Ca2NiRh3Sn4 in P-4m2 | r²SCAN | volume 21 A^3/atom
MnTi2S4 in R3m | r²SCAN | NN Mn–S separation 2.34 Å | NN Ti–S separation 2.41 Å
SrSeO3 in P21/m, holes | r2SCAN with spin–orbit coupling | S (900 K, doping 1e+18 cm⁻³) 792 uV/K | S (900 K, doping 1e+19 cm⁻³) 593 uV/K | S (900 K, doping 1e+20 cm⁻³) 395 uV/K | S (900 K, doping 1e+21 cm⁻³) 200 uV/K
Y2ZrAs3 in I4/mmm, No. 139, (100) face, 8.0 Å slab | HSE | calculated bandgap 0.0 eV
Pd3IrTe6 in Cm, No. 8 | DFT-LDA | density of states N(E) averaged over approximately EF ± 0.2 eV 0.440 states/eV per atom
Zn2TaMoO6 in P2_1/m, No. 11 | r2SCAN+U | electric field gradient (EFG) Vzz at tantalum nuclei 40.9 ×10²¹ V/m² | η of the EFG at Ta 0.29 | Ta quadrupolar coupling constant CQ (absolute value) 3138 MHz | highest Ta NQR frequency 667 MHz | electric field gradient (EFG) Vzz at molybdenum nuclei 4.54 ×10²¹ V/m² | η of the EFG at Mo 0.83
La4AmN5 in I4, No. 79 | r²SCAN | density of states at the Fermi level 0.092 per eV per atom
LaCuSi2 in Cmcm, No. 63 | r²SCAN | reflectance at a wavelength of 450 nm 53 % | reflectance at a wavelength of 550 nm 51 % | reflectance at a wavelength of 633 nm 53 % | reflectance at a wavelength of 650 nm 54 %
Rb2GaPu3O12 in C2/m | r2SCAN+U | net spin moment with SOC 2.79 μB per formula unit
ZrAl3-type Pd3In in I4/mmm, No. 139 | r²SCAN | CIE 1976 lightness 84 | colour parameter a* 0.00 | CIELAB b* 7 | chroma (C*ab) 7
K2TaCl6 in Fm-3m, No. 225 | r2SCAN+rVV10 | E above hull 7 meV per atom | cohesion energy 3.96 eV atom⁻¹ | crystal density 3.33 g/cm^3 | heat of formation with spin-orbit effects included -1.952 eV atom⁻¹ [experiment: formation enthalpy -1684 kJ/mol, or -1.939 eV/atom (powder, 298.15 K, National Bureau of Standards evaluation of thermochemical measurements); K2TaCl6 (phase not stated): density 3.017 g/cm³]
ScTiCu4GaAl in P4/mmm, No. 123, neutral vacant Al site (VAl), 32 atoms per supercell | DFT-LDA | density of states N(E) averaged over approximately EF ± 0.4 eV 0.388 states/eV per atom